Computed values

## CaCu4In (No. 216), +1.5% uniaxial strain parallel to [001]
r²SCAN results
lowest ω_opt(Γ) (< 0 if imaginary): 100.6 1/cm

## Rb2NaLiSe2 (No. 115)
SevenNet-l3i5 (machine-learned potential) results
lowest ω_opt(Γ) (< 0 if imaginary): 55.22 1/cm

## InAgSSe (No. 166)
r²SCAN results
lowest ω_opt(Γ) (< 0 if imaginary): 33.95 1/cm

## RbLiGa2S4 (No. 82), (100) in-plane biaxial strain of +1%
r²SCAN results
lowest ω_opt(Γ) (< 0 if imaginary): 54.42 1/cm

## InAl3Se4 (No. 186)
rVV10 results
lowest ω_opt(Γ) (< 0 if imaginary): 12.37 1/cm

## cubic silicon nitride, +2.4% uniaxial strain parallel to [001]
r²SCAN results
lowest ω_opt(Γ) (< 0 if imaginary): 303.7 1/cm
κl,avg (300 K): 100.4 W/(m·K)
lattice thermal conductivity perpendicular to the c axis at room temperature: 103.3 W/(m·K)
phonon thermal conductivity along the c-axis at room temperature: 94.55 W/(m·K)
isotopically pure lattice thermal conductivity κ_pure at room temperature, averaged over x, y and z: 102.9 W/(m·K)
experiment: unstrained Si3N4 (P63/m): thermal conductivity 69 W/(m K) (in the basal plane, 300 K), thermal conductivity 180 W/(m K) (along c, 300 K); unstrained Si3N4 (phase not stated): thermal conductivity 29 W/(m K) (ceramic, 298 K, hot pressed)

## Hf2SnS6 (No. 164)
HSE06+D3 results
lowest ω_opt(Γ) (< 0 if imaginary): 12.12 1/cm

## dhcp aluminum, (0001) in-plane biaxial strain of +2.25%
LDA results
lowest ω_opt(Γ) (< 0 if imaginary): 86.28 1/cm

## Ta2NbWRu2 (No. 65), +1.5% uniaxial strain parallel to [001]
HSE results
lowest ω_opt(Γ) (< 0 if imaginary): 99.23 1/cm

## InZn3GaSe6 (No. 160)
r²SCAN+D3(BJ) results
lowest ω_opt(Γ) (< 0 if imaginary): 26.11 1/cm

## zircon-type LuVO4 (I41/amd)
r²SCAN results
lowest ω_opt(Γ) (< 0 if imaginary): 96.91 1/cm
mean electronic dielectric constant ε∞: 4.143
orientationally averaged refractive index in the long-wavelength limit: 2.035
signed birefringence (nε − nω): 0.179

## Cs2NaLiZn2Se4 (No. 21)
GGA-PBEsol results
lowest ω_opt(Γ) (< 0 if imaginary): 45.48 1/cm

## AgNi2InSb (No. 156)
PET-OMat-S (machine-learned potential) results
lowest ω_opt(Γ) (< 0 if imaginary): 81.52 1/cm

## La2Rh4NiPdB2 (No. 139), -1.5% uniaxial strain parallel to [001]
MACE-MPA-0 (machine-learned potential) results
lowest ω_opt(Γ) (< 0 if imaginary): 33.26 1/cm

## ZnGa2SnO6 (No. 164)
r²SCAN+D3(BJ) results
lowest ω_opt(Γ) (< 0 if imaginary): 51.66 1/cm
κl,avg (300 K): 13.32 W/(m·K)
lattice thermal conductivity perpendicular to the c axis at room temperature: 18.63 W/(m·K)
isotopically pure lattice thermal conductivity κ_pure at room temperature, averaged over x, y and z: 13.69 W/(m·K)

## Ba2ScTaO6 (No. 123)
HSE results
lowest ω_opt(Γ) (< 0 if imaginary): 57.22 1/cm